First-principles data

| crystal | space group | system | expt. | theory | result |
|---|---|---|---|---|---|
| 2H-silicon | - | substitutional Nb impurity, 1/36 substitution | - | r2SCAN meta-GGA | cell length a 3.845 Å; cell length c 6.375 Å; average distance from the dopant site to its 4 nearest neighbors 2.510 Å; per-atom volume change ΔV/V0 1.447 % |
| Ta3V2C5 | C2/m | P substituting for C (next to 3 Ta and 3 V), 1 in 15 | - | r2SCAN meta-GGA | cell length a 10.35 Å; lattice parameter b 3.124 Å; cell length c 7.590 Å; average distance from the dopant site to its 6 nearest neighbors 2.391 Å; per-atom volume change ΔV/V0 2.841 % |
| HoAu₃ | Pmmn, #59 | - | a = 4.966, b = 6.06, c = 5.086 Å (diffraction, on the paper's own axes) | B3LYP | cell length a 5.109 Å; lattice parameter b 6.357 Å; cell length c 5.133 Å |
| LaPt₄Ag | F4̄3m, #216 | - | - | r2SCAN meta-GGA | cell length a 7.637 Å; D_calc 15.32 g cm⁻³; ⟨dNN⟩ 2.845 Å |
| Mg2Sc3GaO8 | Cm | - | - | r2SCAN meta-GGA | cell length a 17.05 Å; lattice parameter b 3.336 Å; cell length c 5.781 Å |
| Ba₂In₂Se₅ | Pbca, #61 | - | a = 12.225, b = 13.657, c = 13.182 Å (diffraction, on the paper's own axes) | GGA-PBE | cell length a 12.489 Å; lattice parameter b 13.862 Å; cell length c 13.422 Å |
| SrTa₂O₆ (strontium metatantalate) | Pnma, #62 | - | a = 11.013, b = 7.632, c = 5.621 Å (diffraction, on the paper's own axes) | r2SCAN+D3 | cell length a 11.010 Å; lattice parameter b 7.618 Å; cell length c 5.606 Å |
| L21 Ni₂MnSn | - | - | a = 6.057 Å (Cu2MnAl type) | optB86b-vdW | cell length a 6.008 Å |